DFT results

At the r²SCAN level, a dilute Mo solute in B2 NiAl (Pm-3m) (remark: it replaces Ni; with a chemical potential of -0.83 eV for the replaced atom) shows a solution energy referenced to the solute's elemental chemical potential of 1.19 eV.
According to r²SCAN, Ag3Cu4 (R-3m) has a formation enthalpy of 0.11 eV/atom.
Measurements on AgCNS (C2/c) find a band gap of 3.4 eV (powder, nanostructure, diffuse reflectance). At the DD-r²SCANH level, the point defect Cu_Ag in AgCNS (Pnnm) (1 in 8) shows a calculated largest energy gap near the Fermi level of 4.581 eV and a calculated energy gap between occupied and unoccupied states of 4.581 eV.
At the HSE level, Cs2NaRhCl6 (Fm-3m) shows a calculated smallest direct gap of 3.04 eV and a calculated band gap with SOC of 2.97 eV.
According to r²SCAN, BaV10S16 (P-1) has a magnetisation μ_0M of 0.18 T and a spin polarisation at the Fermi level of 1 %.
At the r²SCAN+rVV10 level, a SnO2 (100)/Ag2SO4 (111) junction, coincidence cell 2 shows an ideal work of separation (W_sep) of 0.930 J/m², a shortest interatomic distance across the interface of 2.04 angstrom and a dipole-induced potential shift at the interface of 1.37 eV.
According to HSE, Ba2LaIrO6 (R-3) has a calculated bandgap energy of 1.03 eV.
According to HSE, the (010) face of Sm2(CN2)3 (C2/m) (top layer Sm2(CN2)3, then Sm2(CN2)3, from the bulk band edges) (remark: 4f levels left out) has a surface ionization energy of 5.99 eV.
At the r²SCAN level, CaTiN2 (Pmmn) shows a formation enthalpy of -1.68 eV/atom.
According to r²SCAN, HfTi4Bi4 (I4/m) has a mean Bader charge on hafnium atoms of 0.65 e, a mean Bader charge on titanium atoms of 1.03 e and a mean Bader charge on bismuth atoms of -1.19 e.
According to HSE, Cs2OsCl6 (I4/mmm) has a calculated bandgap energy of 1.60 eV.
According to r²SCAN + SOC, K2MnAuBr6 (I4/m) has a local orbital moment on Mn for spin quantisation along the c axis of 0.001 Bohr magnetons, a local orbital moment on Au for spin quantisation along the c axis of 0.188 Bohr magnetons, an orbital contribution to the Mn magnetic moment with spins oriented along [0.85 1 0] of 0.010 Bohr magnetons and an orbital contribution to the Au magnetic moment with spins oriented along [0.85 1 0] of 0.064 Bohr magnetons.
At the AM05 level, NbCu3 (I4/mmm) shows a DOS within ~0.2 eV of E_F of 0.384 states/eV per atom and a Fermi-surface average of v_F of 4.027 10⁵ m/s.
At the r²SCAN shifted to the HSE06 gap level, KCaBO3 (C2/m) shows a refractive index at 589 nm at 43° to the c axis of 1.60, a refractive index for 589 nm light polarised parallel to the b-axis of 1.66 and an index of refraction at 31° to the a-axis for a wavelength of 589 nm of 1.66.
According to GGA-PBEsol, ordered Ga0.5Al0.5N (P3m1) has a calculated bandgap energy of 2.81 eV.
At the r²SCAN level, Hf3SnC (Cmcm) shows a number of electrons in occupied 5d states per Hf atom of 3.0, an E_F-referenced center of mass of the occupied Hf 5d partial DOS of -2.48 eV, a number of electrons in occupied 5s states per Sn atom of 1.3, an E_F-referenced center of mass of the occupied Sn 5s partial DOS of -8.29 eV, a number of electrons in occupied 5p states per Sn atom of 3.0 and an E_F-referenced center of mass of the occupied Sn 5p partial DOS of -3.15 eV.
At the GGA-PBEsol level, ordered Hf0.5Ti1.5Pt9In (I4mm) shows a DOS within ~0.4 eV of E_F of 0.403 states/eV per atom and a mixing energy relative to Ti2Pt9In and Hf2Pt9In in the P4/mmm structure of 2.910 meV/atom.
At the r²SCAN+rVV10 level, Cs2KLuSb2 (Ibam) shows an occupied Lu 4f band center relative to the valence band maximum of -4.85 eV, a number of electrons in occupied 5s states per Sb atom of 1.7, an occupied Sb 5s band center relative to the valence band maximum of -7.85 eV, a number of electrons in occupied 5p states per Sb atom of 4.4 and an occupied Sb 5p band center relative to the valence band maximum of -0.95 eV.
At the r²SCAN level, Y12Ni6Pb (Im-3) shows a volume of 24.4 Å³ per atom.
At the r²SCAN level, Sc3ZnGa3 (C2/m) shows a plasma energy of 2.56 eV, an RMS Fermi velocity of 3.21 ×10⁵ m/s, a bulk resistivity × electron mean free path of 25.7 ×10⁻¹⁶ Ω m², a lowest plasma frequency ω_p of 2.18 eV, a largest principal plasma frequency of 2.75 eV and a resistivity–mean free path product along the best axis of 22.7 ×10⁻¹⁶ Ω m².
According to rev-vdW-DF2, MgYNi2Ga2 (P-3m1) has a formation enthalpy of -0.52 eV/atom.
According to HSE06 + SOC, n-type carriers in CdP4 (P21/c) has a highest power factor normalised by the relaxation time at 300 K with a Seebeck coefficient of magnitude no less than 100 microvolts per K of 7.6 ×10¹⁰ W/(m K² s).
At the r²SCAN level, K2SrTc2O5F2 (P21/m) shows a magnetic moment per atom of 0.00 μ_B/atom.
At the r²SCAN + SOC level, electrons in CaZrTeO6 (P-31c) shows a maximum S²σ/τ at 300 K of 9.7 ×10¹⁰ W/(m K² s), a maximum S²σ/τ at 600 K of 19 ×10¹⁰ W/(m K² s) and a maximum S²σ/τ at 900 K of 24 ×10¹⁰ W/(m K² s).